Calculated properties

tetragonal YTaAs (I4/mmm, No. 139) by HSE => calculated band-gap energy 0.00 eV
rhombohedral chromium sesquisulfide by HSE => calculated band-gap energy 1.34 eV; vs experimental value: band gap = 0.98 eV (powder, UV-Vis absorption)
cubic CaThRh4 (F-43m, No. 216) by r²SCAN => calculated band-gap energy 0.00 eV
trigonal ZrPt2S3Se3 (P3m1, No. 156) by SCAN+rVV10 => calculated band-gap energy 0.27 eV
rhombohedral Ba3Tc2O9 (R-3m, No. 166) by HSE => calculated band-gap energy 0.44 eV
monoclinic YSc3Se6 (P2_1/m, No. 11) by r²SCAN => calculated band-gap energy 0.77 eV
tetragonal Ca5Mn5O13 (P4/m, No. 83) by r²SCAN+rVV10 (remark: not the ground state) => calculated band-gap energy 0.00 eV
CuMn2Fe3(PO4)6 (P1) by HSE => calculated band-gap energy 1.53 eV
K3LiPr4Pd24O32 (Imm2) by HSE (remark: 4f levels left out) => calculated band-gap energy 0.38 eV
Pd5TlSb (P4/mmm) by r²SCAN => calculated band-gap energy 0.00 eV
monoclinic YHfF7 (P2_1, No. 4) by HSE => calculated band-gap energy 9.18 eV
Zn2CdS2Se (Cmc21) by HSE => calculated band-gap energy 2.54 eV
trigonal CrV2MoN4 (P-3m1, No. 164), (0001)-plane biaxial strain: +2% by GGA-PBEsol => calculated band-gap energy 0.00 eV
hexagonal Sr2PdGa3 (P-6m2, No. 187) by HSE => calculated band-gap energy 0.00 eV
HgH2F5 (P1) by HSE => calculated band-gap energy 2.26 eV
orthorhombic CdSbP (I2_12_12_1, No. 24) by HSE => calculated band-gap energy 0.48 eV
monoclinic AgMgGaSe3 (Cc, No. 9) by HSE => calculated band-gap energy 1.83 eV
Hf3CO2 (Immm) by OFR2 => calculated band-gap energy 0.00 eV
rock-salt gallium(II) telluride (Fm-3m, No. 225), under 6 GPa by SCAN => calculated band-gap energy 0.00 eV; vs experimental value: GaTe (C2/m) at ambient pressure: band gap = 1.66 eV (298 K)
monoclinic Rb2InScS4 (P2/m, No. 10) by HSE => calculated band-gap energy 2.40 eV
monoclinic Na3Mg2NpS6 (C2/m, No. 12) by HSE => calculated band-gap energy 2.05 eV
trigonal magnesium aluminum hydride (P-3m1, No. 164) by GW (G0W0 from r²SCAN) => calculated band-gap energy 7.72 eV
cubic trifluorosulfonium tetrafluoroborate (P23, No. 195) by HSE => calculated band-gap energy 7.71 eV
rhombohedral Ca2BiCl (R-3m, No. 166) by HISS+SOC => calculated band-gap energy 0.60 eV